Simulation summary

Mg13Ir (space group C2/m); DFT (r2SCAN); Ir 5d PDOS at E_F (states/eV/Ir atom): 0.30
SrCaTeSe (space group R3m), for T = 600 K; r2SCAN+rVV10; median mean free path of heat-carrying phonons: 12 nm; median group velocity of heat-carrying phonons: 2.0 km/s; median lifetime of heat-carrying phonons: 5.9 ps
Mo2RuTe4 (space group P-1); hybrid DFT (HSE06) (remark: doubtful: it includes the strain energy of another functional's geometry); formation energy per atom: -0.4 eV atom⁻¹
TaAu2Zn (space group P4/mmm); DFT (r2SCAN); worst-axis resistivity scaling figure of merit ρ_0 × λ: 11.0 ×10⁻¹⁶ Ω m²
ordered CsSb0.5As0.5 (space group Imm2); r2SCAN+rVV10; formation energy per atom: -0.6 eV atom⁻¹
hexagonal LaCl3 (space group P63/m); r2SCAN+rVV10; B_0: 38 GPa [observed: bulk modulus 30.1 GPa]
MnNi6Rh5 (space group Immm); DFT (r2SCAN); magnetic moment per atom: 1.1 μB per atom
Cs2RbHg3F12 (space group C2); hybrid DFT (HSE06); largest sphere-integrated Hg moment magnitude: 0.33 μB; largest sphere-integrated F moment magnitude: 0.18 μB
RhIr(BO3)2 (space group R-3); DFT (r2SCAN); B_0: 237 GPa
AgTi (space group P-6m2); DFT (PBEsol); formation energy per atom: 0.0 eV atom⁻¹ [observed: AgTi (P4/nmm): formation enthalpy -3.199 kJ/mol (powder, direct synthesis calorimetry)]
AgHg2GaSe4 (space group I-42m); DFT (r2SCAN); V/N: 27 Å^3/atom
amorphous TeO2, H on O's site, mean over sites, Fermi level at the valence band's top, against H2 molecules and O2 molecules; DFT (r2SCAN) (remark: the same calculation in HSE06 failed its lab check; a learned potential made the glass); formation energy E^f[X^q] at q = +1: 0.75 eV; formation energy E^f[X^q] at q = 0: 3.04 eV; formation energy E^f[X^q] at q = -1: 4.45 eV